First-principles data

Crystal	Symmetry	Theory	Result	observed
monoclinic Np₂O₂Br₅	C2/m	r²SCAN+U	energy above the convex hull 60 meV per atom; Fermi-level density of states 0.19 per eV per atom; γ_bare 3.96 mJ/(mol K²); ρ 5.59 g cm⁻³; Fermi-level density of states g(E_F) in the presence of SOC 0.17 per eV per atom	-
monoclinic yttrium aluminum silicide Y₃Al₂Si₄	C2/m	r²SCAN	energy above the convex hull 57 meV per atom; cohesive energy (E_coh) 4.85 eV per atom; Fermi-level density of states 0.38 per eV per atom; γ_bare 8.10 mJ/(mol K²); ρ 4.05 g cm⁻³	-
tetragonal BaNi₂As₂	-	PBEsol+DMFT	linear specific heat coefficient γ 9.925 mJ/(mol K²)	-
tetragonal lanthanum rhodium germanide La₅Rh₂Ge	I4/mcm	r²SCAN	energy above the convex hull 40 meV per atom; cohesive energy (E_coh) 5.01 eV per atom; Fermi-level density of states 0.95 per eV per atom; γ_bare 18.00 mJ/(mol K²); ρ 7.38 g cm⁻³	-
LaCoIrAsP	C222	PBEsol+DMFT	linear specific heat coefficient γ 11.955 mJ/(mol K²)	-
tetragonal TaRhRu₂ intermetallic	I-4m2	PBEsol+DMFT	linear specific heat coefficient γ 10.040 mJ/(mol K²)	-
CoNi2Pt3	Cmmm	r²SCAN	energy above the convex hull 5 meV per atom; cohesive energy (E_coh) 5.31 eV per atom; Fermi-level density of states 0.94 per eV per atom; γ_bare 13.32 mJ/(mol K²); ρ 15.98 g cm⁻³; formation energy with SOC -0.126 eV per atom	-
triclinic CuSb₂F₁₂	P-1	r²SCAN+rVV10	isochoric molar heat capacity at 50 K 68 J/(mol K); isochoric molar heat capacity at 100 K 153 J/(mol K); isochoric molar heat capacity at 200 K 253 J/(mol K); isochoric molar heat capacity at 298 K 302 J/(mol K); isochoric molar heat capacity at 600 K 351 J/(mol K); isochoric molar heat capacity at 1000 K 366 J/(mol K)	-
TiCoBi	F-43m	GGA-PBEsol	lowest q = 0 optical phonon frequency ν_opt (minus sign if imaginary) 206.9 cm⁻¹; ε_∞ (isotropic average) 22.16; orientation-averaged linear thermal expansion coefficient α_L(300 K) 8.937 ppm/K; Gruneisen gamma at 300 K 1.686; isobaric heat capacity C_p at T = 300 K 70.50 J/(mol K); entropy at 298.15 K 94.29 J/(mol K)	-
trigonal yttrium indium nitride Y₉In₃N₂	P-3m1	r²SCAN	heat capacity per unit mass at 300 K 0.291 J g⁻¹ K⁻¹; electronic heat capacity 7 J/(mol K)	-
CaCuSF	P4/nmm	r²SCAN	phonon entropy at 50 K 11.2 J/(mol K); phonon entropy at 100 K 37.2 J/(mol K); phonon entropy at 200 K 84.8 J/(mol K); phonon entropy at 298 K 119.6 J/(mol K); phonon entropy at 600 K 186.0 J/(mol K); phonon entropy at 1000 K 236.4 J/(mol K)	-
chalcopyrite AgGaSe₂	-	self-consistent phonons (a learned potential corrected by r²SCAN, on DFT's structure as the potential relaxed it when warm)	vibrational entropy at 300 K from SCPH with an r2SCAN-corrected machine-learning potential 163.2 J/(mol K); SCPH phonon free energy at 300 K using a machine-learned potential corrected to r2SCAN -45.9 meV per atom; volume at 300 K from SCPH with an r2SCAN-corrected machine-learned potential 25.06 Å^3/atom; anharmonicity score σ^A at 300 K from SCPH using an r2SCAN-corrected MLIP 0.29	standard entropy 159.6 J/(mol K) (298 K, EMF), volume 24.42 Å³/atom (diffraction)